AlIrFe6 (No. 166); r2SCAN; elastic constant C33 339.6 GPa; elastic constant C44 61.53 GPa; largest spin moment on one atom 3.009 μB; Poisson's ratio (Hill average) 0.316; longitudinal speed of sound in a polycrystal 5.458 km/s; transverse speed of sound in a polycrystal 2.831 km/s
rock-salt NaCl (Fm-3m); HSE06; elastic constant C33 50.7 GPa; elastic constant C44 13.1 GPa; elastic constant C66 13.1 GPa; vs lab value: C44 12.6 GPa (rocksalt, single crystal, adiabatic), C66 12.8 GPa (single crystal)
Re2P (No. 62); PBE; elastic constant C33 498 GPa; elastic constant C44 209 GPa; elastic constant C66 176 GPa
hexagonal tungsten carbide (No. 187); HSE06; elastic constant C33 1067 GPa; elastic constant C44 342 GPa; elastic constant C66 264 GPa; vs lab value: C33 972 GPa (single crystal), C44 328 GPa (single crystal)
strontianite (strontium carbonate) (No. 62); BLYP; elastic constant C33 90.1 GPa; elastic constant C44 30.3 GPa; elastic constant C66 21.5 GPa
CoSiN2 (No. 194); HSE06; elastic constant C33 756.2 GPa; elastic constant C44 66.52 GPa; Poisson's ratio (Hill average) 0.319; longitudinal speed of sound in a polycrystal 8.111 km/s; transverse speed of sound in a polycrystal 4.181 km/s; elastic Debye temperature 656.5 K
alpha-cesium chloride; r2SCAN; elastic constant C33 37.1 GPa; elastic constant C44 9.0 GPa; elastic constant C66 9.0 GPa; vs lab value: C44 8.07 GPa (cubic, single crystal, 298 K)
zinc blende indium phosphide (No. 216); rev-vdW-DF2; elastic constant C33 88.1 GPa; elastic constant C44 40.9 GPa; elastic constant C66 40.9 GPa; vs lab value: C44 46 GPa